rev-vdW-DF2 predicts that SnGeSe4 (P2/m) has a formation energy of -0.22 eV per atom.
r2SCAN gives LaWN3 (Ima2) a D_calc of 9.35 g cm⁻³, an E_hull (compound itself excluded from the hull) of -92 meV/atom and a cohesive energy of the solid of 6.47 eV per atom.
r2SCAN predicts that the (001) surface of Ca2GaON (P4/nmm) has a γ_surf of 0.85 J m-2.
PBEsol gives AlGa2BNP3 (Pm) a D_calc of 3.800 g cm⁻³, an average nearest-neighbor distance of 1.967 angstrom, a cell parameter a of 6.144 angstrom, a b-axis lattice constant of 3.479 angstrom, a lattice parameter c of 6.173 angstrom and a conventional-cell β of 109.8 degrees.
PBEsol gives Sr2GaSiC6 (P-6m2, hexagonal) (wavelength: 800, thickness: 10) a smallest principal value of ħω_p of 1.93 eV, a reflectance at 800 nm of 55 %, a −Re(ε)/Im(ε) at a wavelength of 800 nm of 0.62, a L* value of 67, a CIELAB red–green component of -3 and a CIELAB yellow-blue coordinate b* of -4.
r2SCAN gives Li2(N3)Cl (C2/m, monoclinic) a volume per atom of 13.4 A^3/atom.
PBE+U gives MnCrO2(OH)2 (Cc, monoclinic) a D_calc of 4.29 g cm⁻³.
PET-OMat-S (machine-learned potential) predicts that wurtzite ZnS ((0001) biaxial strain, ε = +3%) has an E(ε) − E(0) of 15.64 meV/atom and an average in-plane normal stress (+ tensile, − compressive) of 3.870 GPa.
r2SCAN+rVV10 gives Zn2(NH2)Cl3 (C2, monoclinic) a formation energy of -1.03 eV per atom.
PBEsol gives L10 ZrHg (P4/mmm, tetragonal) a D_calc of 11.84 g cm⁻³ and a total density of states (TDOS) at EF of 0.98 per eV per atom.
r2SCAN gives the (100) surface of tetragonal SrTiO3 (I4/mcm) (11.0 Å film) a γ_surf of 1.18 J m-2.
HSE06 gives Li2SrSiO4 (P3121, trigonal) a calculated minimum direct energy gap of 6.68 eV.
PBEsol predicts that RbKTe (F-43m, cubic) has a formation energy of -0.99 eV per atom.
PBEsol predicts that Cu1-capped Co3 on Ir has an areal strain energy of the magnetic and capping films of 2.10 J m-2.
PBEsol predicts that K2BiNbO6 (Pmm2, orthorhombic) has a D_calc of 5.740 g cm⁻³, an average nearest-neighbor distance of 2.147 angstrom, a cell parameter a of 4.080 angstrom, a b-axis lattice constant of 8.142 angstrom, a lattice parameter c of 4.146 angstrom and a mean distance between the bismuth site and the 6 closest atoms of 2.080 angstrom.
r2SCAN gives MgTiV2N4 (Pnnm, orthorhombic) a D_calc of 5.37 g cm⁻³, an E_hull (compound itself excluded from the hull) of 14 meV/atom, a cohesive energy of the solid of 5.81 eV per atom and a total density of states (TDOS) at EF of 0.03 per eV per atom.
r2SCAN predicts that ZrPtC (F-43m, cubic) has a D_calc of 10.06 g cm⁻³, an E_hull (compound itself excluded from the hull) of 1329 meV/atom and a cohesive energy of the solid of 5.94 eV per atom.
PBEsol gives ilmenite MgTiO3 (remark: doubtful) a me* of 3.35 mₑ.
r2SCAN predicts that Ni2SbTe2 (P63mc, hexagonal) has a formation energy of -0.23 eV per atom.
r2SCAN+U gives RbMn3O6 (C2/m) a D_calc of 3.86 g cm⁻³.
r2SCAN+rVV10, for the best-conducting or the mean polarisation gives BaZnGe (P63/mmc, hexagonal) an energy of the first plasmon for the polarisation of highest conductivity or averaged over polarisations of 10.73 eV.
PBE predicts that K2OsI6 (P21/c) has a formation energy of -0.58 eV per atom.
PBEsol gives HgZn2SSe2 (I-4m2, tetragonal) a lowest ω_opt(Γ) (< 0 if imaginary) of 29.95 cm^-1, an average κL at 300 K of 1.676 W m-1 K-1, a κL (⊥ c, 300 K) of 2.117 W m-1 K-1 and an orientation-averaged phonon thermal conductivity at 300 K for isotopically pure material of 1.701 W m-1 K-1.
HSE06 predicts that B2O3 (R32) has a volume per atom of 15.2 A^3/atom. When B2O3 (P3121) is measured, the volume is 9.05 Å³/atom (diffraction).